Computed values

Bi2GeO5 in No. 36, interstitial O, in the growth that favours it most
functional: r²SCAN with HSE06 band edges
remark: further charges may be stable
formation energy with Fermi level at valence band top (charge -2): 5.11 eV

strontium gold germanide (SrAu11Ge) in No. 12
functional: DFT-r2SCAN
nearest neighbours (Au–Ge): 2.55 Å
nearest neighbours (Au–Au): 2.75 Å
nearest neighbours (Sr–Au): 3.41 Å

Au2HgSiS2Se2 in No. 42, on the lattice of Ag2HgSiS2Se2
functional: DFT-PBEsol
lowest optical phonon at the zone centre (negative if imaginary): -31.29 cm⁻¹

cesium silver zirconium fluoride (Cs2Ag3ZrF12) in No. 5
functional: DFT-r2SCAN
gain of the lowest order found, collinear or not, over the try's own: 0.0 meV per magnetic atom
gain of a non-collinear order with the crystal held: 0.0 meV per magnetic atom
gain of a non-collinear order over the lowest collinear one: 0.0 meV per magnetic atom
gain of a non-coplanar order over the lowest flat or collinear one: 0.0 meV per magnetic atom
lead of the lowest order, collinear or not, over parallel spins: 61 meV per magnetic atom
magnetisation with spins free to turn: 0.00 T

LuHCl2 in No. 194
functional: r²SCAN with spin–orbit coupling
valence spin splitting: 0.00 meV
valence spin splitting coefficient α: 0.00 eV Å
conduction spin splitting: 0.00 meV
conduction spin splitting coefficient α: 0.00 eV Å

AlV2O4 in I41/amd, (101) surface, ending in V over Al
functional: DFT-r2SCAN
work function: 3.7 eV

ScZrAl2 intermetallic in No. 51
functional: DFT-r2SCAN
nearest neighbours (Al–Al): 2.72 Å
nearest neighbours (Sc–Al): 2.99 Å
nearest neighbours (Zr–Al): 2.99 Å

monoclinic MoO2(10-1)/monoclinic Nb2O5(100) stack
functional: r²SCAN+rVV10
remark: this method failed a lab check: work of separation
work of separation: 2.64 J/m²

BaCoTe2O8 in C2/m
functional: r²SCAN+U
quadrupole coupling size (Co): 91.6 MHz
highest NQR line (Co): 19.6 MHz
field gradient Vzz (Te): -3.37 ×10²¹ V/m²
field gradient's asymmetry (Te): 0.39

calcium gallium oxide (CaGa2O4) in No. 33
functional: DFT-PBEsol
lattice constant a: 10.313 Å
lattice constant b: 7.715 Å
lattice constant c: 9.124 Å
experiment: a = 10.189, b = 7.725, c = 9.032 Å (diffraction, on the paper's own axes)

VPdGa2 intermetallic in No. 123
functional: DFT-r2SCAN
mean interband ε2 from 800 to 2500 nm: 31

TlFeCl4 in P21/m
functional: r²SCAN+U+rVV10
energy above hull: 16 meV/atom
density: 3.67 g/cm³
formation energy with spin-orbit coupling: -1.065 eV/atom

FeMnCo2Ni8 intermetallic in No. 162
functional: r²SCAN+rVV10
formation energy: 0.0 eV per atom

La2RuZn4 in P4/nmm, (100) surface, 3.5 Å film
functional: PBEsol+DMFT
largest lasting moment of a d shell in the paramagnet: 0.108 μB
largest instantaneous moment of a d shell: 1.397 μB
mass enhancement of the quasiparticles: 1.071

TiIn in P4/mmm, (201) surface
functional: DFT-r2SCAN
surface energy: 1.4 J/m²

calcium copper scandium selenide (CaCuScSe3) in No. 11
functional: HSE06 with spin–orbit coupling
undoped conductivity over relaxation time (best conducting, 600 K): 0.00014 ×10¹⁸ per Ω m s
undoped conductivity over relaxation time (best conducting, 900 K): 0.011 ×10¹⁸ per Ω m s
undoped conductivity over relaxation time (second, 600 K): 5.8e-05 ×10¹⁸ per Ω m s
undoped conductivity over relaxation time (second, 900 K): 0.0048 ×10¹⁸ per Ω m s
undoped conductivity over relaxation time (third, 600 K): 5e-06 ×10¹⁸ per Ω m s
undoped conductivity over relaxation time (third, 900 K): 0.00038 ×10¹⁸ per Ω m s

La2IrIn8 intermetallic in No. 123
functional: DFT-r2SCAN
superconducting temperature at other mu star (0.10): 0.36 K
superconducting temperature at other mu star (0.16): 0.00 K

Pd3Sn intermetallic in No. 59
functional: DFT-r2SCAN
electrons per atom (filled shells, Pd 4d): 9.4
band centre from the Fermi level (filled shells, Pd 4d): -2.91 eV
electrons per atom (filled shells, Sn 5s): 1.3
band centre from the Fermi level (filled shells, Sn 5s): -8.22 eV
electrons per atom (filled shells, Sn 5p): 2.5
band centre from the Fermi level (filled shells, Sn 5p): -4.07 eV

Ag2Sb2SeS5 in Cm
functional: DFT-r2SCAN
volume: 25 Å³ per atom

K4Li2TiGe4O13 in No. 104
functional: DFT-r2SCAN
mean Bader basin volume (K): 19.7 Å³
mean Bader basin volume (Li): 3.0 Å³
mean Bader basin volume (Ti): 7.9 Å³
mean Bader basin volume (Ge): 8.0 Å³
mean Bader basin volume (O): 17.1 Å³

platinum antimonide (Pt8Sb) in No. 139, neutral Pt vacancy (next to 10 Pt and 2 Sb), 27-atom cell
functional: DFT-PBEsol
density of states within about 0.4 eV of the Fermi level: 0.909 states/eV per atom

sodium iridium selenide (NaIrSe2) in No. 166, (0001) facet
functional: r²SCAN+rVV10
remark: may be polar
surface energy: 1.1 J/m²

I-42m Cu2CdSiTe4(001) on I4/mmm Bi2O2Se(101)
functional: r²SCAN+rVV10
work of separation: 0.468 J/m²
shortest distance across: 1.92 Å
interface dipole: 1.10 eV

Zr3HfCN3 in No. 38
functional: DFT-PBEsol
bulk modulus: 264 GPa

(10-11) SrSiTeO6 surface in No. 149
functional: DFT-r2SCAN
remark: may be polar
surface energy: 1.1 J/m²

bismuth copper telluride (BiCuTe2) in No. 10
functional: r²SCAN+rVV10
electrons per atom (filled shells, Bi 6s): 2.0
band centre from the valence band top (filled shells, Bi 6s): -11.05 eV
electrons per atom (filled shells, Bi 6p): 2.6
electrons per atom (filled shells, Cu 3d): 9.8
band centre from the valence band top (filled shells, Cu 3d): -2.42 eV
electrons per atom (filled shells, Te 5s): 1.8

BiO(IO3) in No. 29
functional: LAK
calculated band gap: 3.2 eV
experiment: optical gap 3.2 eV (powder, indirect, hydrothermal 24 h, 30 nm crystallites, diffuse reflectance Tauc plot)

terbium uranium selenide (TbUSe4) in No. 12
functional: r²SCAN+rVV10
sizes of spin moments without 4f moments (with spin-orbit coupling, U): 1.28 μB

CaAuInGa intermetallic in No. 12
functional: DFT-r2SCAN
resistivity times mean free path along worst axis: 28.4 ×10⁻¹⁶ Ω m²

Sn2TeSe6 in No. 12
functional: HSE06 with spin–orbit coupling
undoped Seebeck coefficient (best conducting, 300 K): -506 μV/K
undoped Seebeck coefficient (best conducting, 600 K): -274 μV/K
undoped Seebeck coefficient (best conducting, 900 K): -189 μV/K
undoped Seebeck coefficient (second, 300 K): 262 μV/K
undoped Seebeck coefficient (second, 600 K): 88 μV/K
undoped Seebeck coefficient (second, 900 K): 33 μV/K

MnPd9Pt2 intermetallic in No. 123
functional: DFT-r2SCAN
mean Bader basin volume (Mn): 10.7 Å³
mean Bader basin volume (Pd): 15.0 Å³
mean Bader basin volume (Pt): 17.0 Å³

CdGa2TeSe3 in No. 1
functional: r²SCAN+rVV10
mean Bader charge (Cd): 0.74 e
mean Bader charge (Ga): 0.98 e
mean Bader charge (Te): -0.46 e
mean Bader charge (Se): -0.74 e